[GGA-PBEsol] hexagonal Al2CuAgO4 (P-6m2) (remark: without LO-TO splitting): highest Γ-point phonon frequency = 811 1/cm
[r²SCAN+U] monoclinic MnAgP2O7 (P21/c): elastic modulus c11 = 135 GPa, elastic modulus c12 = 56.5 GPa, elastic modulus c13 = 60.9 GPa, elastic modulus c22 = 96.0 GPa, elastic modulus c23 = 53.7 GPa, elastic modulus c33 = 150 GPa
[SCAN] Nb3Se5Cl7 (P21/m): average volume per atom = 26.4 Å^3/atom [expt.: volume = 24.81 Å³/atom (diffraction)]
[r²SCAN] hexagonal calcium phosphide (P63/mmc): theoretical minimum direct energy gap = 1.908 eV
[r²SCAN] tetragonal Pt2IrRh5 (I4/mmm): reflectivity for light of wavelength 450 nm = 76 %, reflectivity for light of wavelength 550 nm = 80 %, reflectivity for light of wavelength 633 nm = 81 %, reflectivity for light of wavelength 650 nm = 81 %
[r²SCAN shifted to the HSE06 gap] rhombohedral Sm2H4S (R-3m): long-wavelength refractive index = 2.59, ε_∞ = 6.71, 589 nm refractive index = 3.02, long-wavelength refractive-index anisotropy = 0.203, optical anisotropy Δn (589 nm) = 0.579, absorption threshold for vertical transitions at α = 1 μm⁻¹ = 2.09 eV
[r²SCAN] ZrV2Ga4 (I4/mmm) (remark: The state that began with all its spins parallel has lost its moments, and lies 106 meV per spin above this order in r2SCAN, which is far less than parallel spins do in the model. So its spins don't follow the model, and none of these values can be relied on): critical temperature for antiferromagnetic order = 1000 K, mean-field transition temperature T_MF = 1450 K, Curie-Weiss temperature θ_CW = -707 K, total magnon bandwidth W_mag = 991 meV, lowest spin-wave speed c_min = 200 km/s
[r²SCAN] rhombohedral lithium niobate (R3c): highest electromechanical coupling k² in the thickness-shear mode = 51.9 %, largest thin-film piezoelectric coefficient e_31,f = 4.57 C/m², largest energy harvesting figure of merit e_31,f²/ε = 48.3 GPa
[r²SCAN] tetragonal CdHgMg2S4 (I-42m), evaluated at temperature T = 300 K: phononic part of the thermal conductivity for heat flow along the crystallographic a axis = 4.8 W/mK, lattice thermal conductivity along the b axis = 4.8 W/mK, lattice thermal conductivity along the c axis = 2.1 W/mK
[r²SCAN] triclinic Ti6Bi7BaO24 (P1): electron band mass = 2.90 mₑ
[r²SCAN] Ca2RuO4 (I4/mmm): imaginary part of the interband dielectric function at 0.5 eV = 1.5, imaginary part of the interband dielectric function at 0.75 eV = 0.34, imaginary part of the interband dielectric function at 1 eV = 0.15, imaginary part of the interband dielectric function at 1.25 eV = 0.07, imaginary part of the interband dielectric function at 1.5 eV = 0.01, imaginary part of the interband dielectric function at 2 eV = 0.04
[r²SCAN] thortveitite-type magnesium pyrophosphate, (010)-oriented surface, terminated by Mg over 2 O: displacement of surface magnesium atoms away from the middle of the slab = -0.28 Å